Simulation summary

* PdTe (space group Fm-3m), +1.5% (001) biaxial strain: r²SCAN+rVV10 volume 21.9 Å^3/atom [experiment: unstrained PdTe (P63/mmc): volume = 21.17 Å³/atom (diffraction)]
* SnMgSe2 (space group R-3m): r2SCAN meta-GGA rigidity modulus 31.5 GPa, Young's modulus E 80.2 GPa, Poisson's coefficient ν 0.27, D_calc 5.16 g cm⁻³, bulk modulus under hydrostatic loading 59.2 GPa, universal anisotropy index (5G_V/GR + KV/KR − 6) 0.33
* Ni2Y5Te2 (space group Cmcm): r²SCAN+rVV10 Y 4d PDOS at EF (states/eV/Y atom) 1.03, Ni 3d PDOS at EF (states/eV/Ni atom) 0.38, Te 5s PDOS at EF (states/eV/Te atom) 0.011, Te 5p PDOS at EF (states/eV/Te atom) 0.11
* Ir2SrSb2 (space group P21/m): r2SCAN meta-GGA bulk resistivity times mean free path along the axis where the product is largest 46.5 ×10⁻¹⁶ Ω m²